With DFT (r2SCAN), we obtain for orthorhombic PdHgLi2F8 (Cmmm) a volume of 12 Å³ per atom.
With hybrid DFT (HSE06), we obtain for Zr2Ga (I4/mcm) a volume of 20 Å³ per atom. When it is measured, the volume is 20.39 Å³/atom (diffraction).
With DFT (r2SCAN), we obtain for orthorhombic Cu2Pd3Fe (Cmmm) a volume of 13 Å³ per atom.
With DFT (PBEsol), we obtain for tetragonal GaCu4Y5 (P4/mmm) (uniaxial [001] strain of +2.4%) a volume of 21 Å³ per atom.
With DFT (PBEsol), we obtain for Sr2CuO2Cl2 (I4/mmm) a volume of 17 Å³ per atom. As measured, Sr2CuO2Cl2 (I4/mmm) has a volume of 17.63 Å³/atom (diffraction).
With DFT (r2SCAN), we obtain for Mg3Pd2Sn (Cmmm) a volume of 18 Å³ per atom.
With DFT (r2SCAN), we obtain for La2Ir3ZnGe4 (P-4m2) a volume of 19 Å³ per atom.
Calculations on Ca2MnSnCl8 (P2/m) with r2SCAN+U+rVV10 yield a volume of 27 Å³ per atom.
With r2SCAN+rVV10, we obtain for orthorhombic InLa3S6 (Cmc2_1) a volume of 27 Å³ per atom. In the lab, InLa3S6 (P21212) shows a volume of 24.05 Å³/atom (diffraction).
Calculations on berthierite (FeSb2S4) (Pnma) with LAK yield a volume of 24 Å³ per atom. Experimentally, it has a volume of 21.77 Å³/atom (diffraction).
With DFT (PBEsol), we obtain for C40 chromium disilicide a volume of 12 Å³ per atom. As measured, it has a volume of 12.02 Å³/atom (diffraction).
Calculations on tetragonal La2NH3 (I-42d) with hybrid DFT (HSE06) yield a volume of 16 Å³ per atom.
With DFT (r2SCAN), we obtain for a statistically disordered mixed crystal of Ru0.233Rh0.767Al (Pm-3m) a volume of 13 Å³ per atom.
Calculations on hexagonal CuZr4C2 (P6_3/mmc) with DFT (r2SCAN) yield a volume of 17 Å³ per atom.
Calculations on tetragonal magnesium germanium diarsenide (I-42d) with r2SCAN0 yield a volume of 24 Å³ per atom.
Calculations on orthorhombic Ni4Fe5Si3 (Imm2) with DFT (r2SCAN) yield a volume of 11 Å³ per atom.
Calculations on Ti2WFe3 (P4/mmm) with BEEF-vdW yield a volume of 13 Å³ per atom.
Calculations on monoclinic C17H14N4S (P2_1) with r2SCAN+rVV10 yield a volume of 10 Å³ per atom.
Calculations on MgFe4Sn6 (I-42m) with DFT (r2SCAN) yield a volume of 20 Å³ per atom.
With DFT (r2SCAN), we obtain for monoclinic Mn4Sc3LuSi4 (Pm) a volume of 17 Å³ per atom.
With r2SCAN+U+rVV10, we obtain for monoclinic PuCuCl6 (C2/m) a volume of 26 Å³ per atom.
With DFT (r2SCAN), we obtain for hexagonal TaInS2 (P6_3/mmc) a volume of 21 Å³ per atom.
Calculations on tetragonal Al8Au4LaSi (P4mm) with DFT (r2SCAN) yield a volume of 19 Å³ per atom.
With DFT (r2SCAN), we obtain for trigonal Ti3CN2 (P-3m1) a volume of 10 Å³ per atom.